Calculated properties

Q: What does PBEsol give for HfMnIrRh (F-43m)?
A: The lowest optical phonon at the zone centre (negative if imaginary) is 153.6 cm⁻¹.

Q: What does r2SCAN give for RuCo2Ag (P3m1) (6 GPa)?
A: The lowest optical phonon at the zone centre (negative if imaginary) is 68.62 cm⁻¹.

Q: What does r2SCAN give for Al4AsSe3 (I4/mmm)?
A: The lowest optical phonon at the zone centre (negative if imaginary) is 82.18 cm⁻¹.

Q: What does PBEsol give for Ta4SbC2As (P-6m2)?
A: The lowest optical phonon at the zone centre (negative if imaginary) is 72.15 cm⁻¹, the resistivity from phonons at 300 K (in the basal plane) is 28.84 μΩ cm, the resistivity from phonons at 300 K (along c) is 29.37 μΩ cm, the electron-phonon coupling constant λ is 0.534 and the electrons' mean free path at 300 K is 5.484 nm.

Q: What does PBEsol give for La5YAu4Ag2 (I4mm)?
A: The lowest optical phonon at the zone centre (negative if imaginary) is 12.35 cm⁻¹.

Q: What does rVV10 give for Pb2TeI2 (R-3m)?
A: The lowest optical phonon at the zone centre (negative if imaginary) is 38.69 cm⁻¹.

Q: What does PET-OMat-S (machine-learned potential) give for Cd2HgZnSe4 (Cm) (biaxially strained by -1.6% in the (001) plane)?
A: The lowest optical phonon at the zone centre (negative if imaginary) is 23.74 cm⁻¹.

Task: estimate the PBEsol result for Mg4Au8Al3Si (Pm-3m).
Answer: lowest optical phonon at the zone centre (negative if imaginary) 15.24 cm⁻¹

Task: estimate the r2SCAN+rVV10 result for zirconium diselenide (R-3m).
Answer: lowest optical phonon at the zone centre (negative if imaginary) 113.5 cm⁻¹

Task: estimate the r2SCAN result for chalcopyrite CuGaSe2 (I-42d) (at 4 GPa).
Answer: lowest optical phonon at the zone centre (negative if imaginary) 60.88 cm⁻¹, mean lattice thermal conductivity at 300 K 11.51 W/(m K), lattice thermal conductivity across the c axis at 300 K 11.30 W/(m K), lattice thermal conductivity along the c axis at 300 K 11.92 W/(m K) and mean lattice thermal conductivity at 300 K with a single isotope of each element 11.65 W/(m K)

Task: estimate the PBEsol result for stannic oxide (C2/m).
Answer: lowest optical phonon at the zone centre (negative if imaginary) 113.7 cm⁻¹, mean electronic relative permittivity 4.066 and long-wavelength refractive index (mean over directions) 2.017
As measured, SnO2 (P42/mnm) has an electronic permittivity of 4.05 (average over crystal directions). As measured, SnO2 (rutile, P42/mnm) has a refractive index of 2 (approximate).

Q: What does HISS give for MgCu2SiSeTe3 (Cm) ((001) biaxial strain, ε∥ = +2.25%, ε⊥ = 0)?
A: The lowest optical phonon at the zone centre (negative if imaginary) is 58.58 cm⁻¹.

Q: What does PET-MAD-S 1.6 (machine-learned potential) give for orthorhombic lanthanum gallate (Pnma) ([001]–[010] shear strain: +3%)?
A: The lowest optical phonon at the zone centre (negative if imaginary) is 54.88 cm⁻¹.

Q: What does PET-MAD-S 1.6 (machine-learned potential) give for AuMg4 (I4/mmm) (remark: doubtful: it relaxed to a cell whose proportions differ from the given one's by over 8%)?
A: The lowest optical phonon at the zone centre (negative if imaginary) is 85.18 cm⁻¹.

Task: estimate the PBEsol result for Ag2B (P6_3/mmc).
Answer: lowest optical phonon at the zone centre (negative if imaginary) 58.56 cm⁻¹, resistivity from phonons at 300 K (in the basal plane) 10.24 μΩ cm, resistivity from phonons at 300 K (along c) 13.28 μΩ cm, electron-phonon coupling constant λ 0.485 and electrons' mean free path at 300 K 9.028 nm

Q: What does PBEsol give for TaNb2W2Ru (Cmmm)?
A: The lowest optical phonon at the zone centre (negative if imaginary) is 62.76 cm⁻¹.